Calculated properties

With r²SCAN, we obtain for Al$_{7}$Ru$_{2}$ [P$\bar{3}$1m] (remark: doubtful) a bulk resistivity at room temperature of 22 μΩ cm.
With r²SCAN, we obtain for NdZn5 [P6/mmm] a bulk resistivity at room temperature of 27 μΩ cm.
With GGA-PBEsol, we obtain for Zr6PdSi2 [P-62m] a bulk resistivity at room temperature of 68 μΩ cm.
Calculations on Co$_{3}$Ru$_{3}$WTa [P4mm] with r²SCAN yield a bulk resistivity at room temperature of 16 μΩ cm.
With r²SCAN, we obtain for CuZr$_{2}$Sb$_{3}$ [P$\bar{4}$m2] a bulk resistivity at room temperature of 40 μΩ cm.
Calculations on Ni2AuSn4 [R-3m] with PBEsol+SOC yield a bulk resistivity at room temperature of 11 μΩ cm.
With GGA-PBEsol, we obtain for Al$_{2}$Ga$_{2}$Mn$_{3}$ [C2/m] a bulk resistivity at room temperature of 57 μΩ cm.
Calculations on ZrHfO [P31m] with GGA-PBEsol yield a bulk resistivity at room temperature of 43 μΩ cm.
Calculations on AuPt$_{7}$ [Fm$\bar{3}$m] with r²SCAN yield a bulk resistivity at room temperature of 12 μΩ cm.
Calculations on C54 TiSi$_{2}$ (uniaxial strain ∥ [001]: +2.4%) with r²SCAN yield a bulk resistivity at room temperature of 12 μΩ cm. In experiments on unstrained TiSi2 (Fddd), the resistivity is 16.9 μΩ cm (295 K).
With GGA-PBEsol, we obtain for AlV [P2$_{1}$/m] a bulk resistivity at room temperature of 29 μΩ cm.
Calculations on HfAuZn [P-6m2] with GGA-PBEsol yield a bulk resistivity at room temperature of 25 μΩ cm.
With r²SCAN, we obtain for Ag$_{3}$Mg [Pmmm] a bulk resistivity at room temperature of 4 μΩ cm.
With r²SCAN, we obtain for Ca2NiGa [R3m] a bulk resistivity at room temperature of 25 μΩ cm.
Calculations on ZrHf$_{3}$C$_{2}$N$_{2}$ [P4/mmm] with GGA-PBEsol yield a bulk resistivity at room temperature of 14 μΩ cm.
Calculations on Zr3HfN4 [Pmm2] with r²SCAN yield a bulk resistivity at room temperature of 20 μΩ cm.